Computed values

boron nitride in P$\bar{6}$m2 / GW (G₀W₀@PBE) / calculated direct gap E$_g$,dir 6.123 eV [experimental value: BN (hexagonal (layered), P63/mmc): smallest direct gap = 6.42 eV (film, 300 K, photocurrent excitation spectroscopy)]
PtS in P42/mmc / HSE06 / calculated direct gap E$_g$,dir 1.802 eV [experimental value: optical gap = 0.8 eV (tetragonal, B17, polycrystal)]
In$_3$PAsSb(11$\bar{2}$0) in P3m1, thickness t = 4.3 Å / PBE / calculated direct gap E$_g$,dir 1.804 eV
GaScN$_2$ in R3m, in the unit cell of GaAlN$_2$ / r2SCAN / calculated direct gap E$_g$,dir 3.939 eV
ScGa2BP4 in Pm, at 8 GPa / GLLB-SC / calculated direct gap E$_g$,dir 1.285 eV
Mg2Si in Fm-3m / HSE03 / calculated direct gap E$_g$,dir 2.414 eV [experimental value: smallest direct gap = 2.17 eV]
HfPtS$_2$Se$_2$ in Pm, shear strain of +4.5% between the [010] and [100] directions / r2SCAN+rVV10 / calculated direct gap E$_g$,dir 0.967 eV
hexagonal zinc sulphide / PBE / calculated direct gap E$_g$,dir 2.073 eV [experimental value: band gap = 3.91 eV (2H, 2 K, gap at Gamma)]
zinc-blende AlAs in F-43m / GW (G₀W₀@PBE) / calculated direct gap E$_g$,dir 2.970 eV [experimental value: smallest direct gap = 3.1 eV (0 K, at zone centre)]
WMoS2Se2 in Cm, +2.4% shear strain between [010] and [001] / PBE0@PBE / calculated direct gap E$_g$,dir 2.535 eV [experimental value: WMoS2Se2 (alloy, P63/mmc): optical gap = 1.74 eV (nanostructure, UV-Vis absorbance)]
Ti$_2$Pt$_2$GeSi in P$\bar{4}$m2, shear strain of +6.75% between the [001] and [110] directions / GW (G₀W₀@PBEsol) / calculated direct gap E$_g$,dir 0.979 eV
B$_3$N$_2$As in I$\bar{4}$m2 / HSE06@PBE / calculated direct gap E$_g$,dir 1.824 eV
zinc-blende ZnO, biaxially strained by -1% in the (111) plane / HSE06@PBE / calculated direct gap E$_g$,dir 2.470 eV [experimental value: unstrained ZnO (zinc blende, F-43m): band gap = 3.27 eV]
antifluorite sodium selenide, pressure: 2 GPa / PBE / calculated direct gap E$_g$,dir 2.321 eV
potassium peroxide in P6$_3$/mmc / GW (G₀W₀@PBE) / calculated direct gap E$_g$,dir 5.102 eV
Cd$_2$SeTe in P$\bar{4}$m2 / GLLB-SC / calculated direct gap E$_g$,dir 1.141 eV